{"compound": "TiSiC2", "space_group": "R3m, No. 160", "method": "GGA-PBE", "cell volume per atom [Å^3/atom]": 11.8}
{"compound": "Mo3V3P2", "space_group": "I222, No. 23", "method": "r²SCAN", "charge-current spin polarization Pj (majority spin positive) [%]": 0.0, "lowest Drude plasma frequency in any crystal direction [eV]": 1.57, "largest principal value of the plasma frequency tensor [eV]": 2.23, "ρλ product [10⁻¹⁶ Ω m²]": 33.0, "best-axis ρλ product [10⁻¹⁶ Ω m²]": 22.3, "ρλ along the worst axis [10⁻¹⁶ Ω m²]": 46.6}
{"compound": "TiNa2N2", "space_group": "Ibam, No. 72", "method": "r²SCAN", "magnetization M [μB/atom]": 0.00}
{"compound": "SmSI", "space_group": "Pmmn", "method": "r²SCAN+rVV10", "crystallographic density Dx [g/cc]": 4.79, "decomposition energy ΔEd (compound minus competing phases) [meV per atom]": 31, "lab value": "SmSI (rhombohedral, R-3m): density 5.27 g/cm³ (X-ray density)"}
{"compound": "sulphotsumoite (Bi3Te2S)", "method": "r²SCAN+rVV10", "E_form [eV per atom]": -0.28}
{"compound": "InNaS2", "space_group": "R-3m, No. 166", "method": "G₀W₀@r²SCAN", "smallest direct quasiparticle gap from G0W0 on top of r2SCAN [eV]": 3.52, "r2SCAN-based G0W0 direct–fundamental gap difference [eV]": 0.24}
{"compound": "Mg3Y7H8", "space_group": "P4/mmm, No. 123", "method": "r²SCAN", "cell volume per atom [Å^3/atom]": 17.1}
{"compound": "CdV2Sc2Mg", "space_group": "Cmmm, No. 65", "system": "(100) slab, 3.8 Å thin film", "method": "GGA-PBEsol", "electronic DOS in a window of about ±0.2 eV centered on the Fermi energy [states/eV per atom]": 1.533}
{"compound": "HgLu2O2Cl4", "space_group": "P-3m1, No. 164", "method": "r²SCAN", "magnetization M [μB/atom]": 0.00}
{"compound": "cristobalite-type BPO4", "space_group": "I-4", "system": "+0.5% biaxial strain in the (001) plane", "method": "GGA-PBEsol", "cell volume per atom [Å^3/atom]": 10.7, "lab value": "unstrained BPO4 (I-4): volume 10.38 Å³/atom (diffraction)"}
{"compound": "CaAlSiH", "space_group": "P4/nmm", "method": "PBEsol with the coupling to phonons", "γ [mJ/(mol K²)]": 1.02}
{"compound": "Fe2VB2", "space_group": "Pmmn, No. 59", "method": "r²SCAN", "crystallographic density Dx [g/cc]": 6.55, "decomposition energy ΔEd (compound minus competing phases) [meV per atom]": 28, "cohesive energy of the solid [eV per atom]": 5.76, "DOS(EF) [per eV per atom]": 0.35}